Crystal & Symmetry & lab value & Functional & V/N [Å³/atom] \\
\hline
NbAlInTe₅ & R3m & - & r²SCAN+rVV10 & 30.2 \\
PdLaGeSi₂ & I4mm & - & r²SCAN & 19.1 \\
RuLiF₆ & R3̄ & - & PET-OMat-S (machine-learned potential) & 13.7 \\
La2RuOs3 & R-3m & - & r²SCAN+rVV10 & 19.0 \\
ZnAg₃Cl₆ & Cmc2₁ & - & r²SCAN & 23.5 \\
C₁₆H₁₁NO₃ & P1̄ & - & r²SCAN+rVV10 & 9.4 \\
AgPt₇ & Fm3̄m & - & PET-OMat-S (machine-learned potential) & 15.7 \\
RbCs4F5 & C2/m & - & HSE06 & 26.9 \\
C8H12CuN6O8 & P21/c & - & r²SCAN+rVV10 & 9.2 \\
CoSr₂O₄ & C2/m & - & r²SCAN+U & 13.1 \\
GaNaO₂ & R3̄m & GaNaO2 (Pna21): volume 13.12 Å³/atom (diffraction) & r²SCAN & 10.2 \\
K2HgSiSe4 & I-42m & - & TPSS & 28.5 \\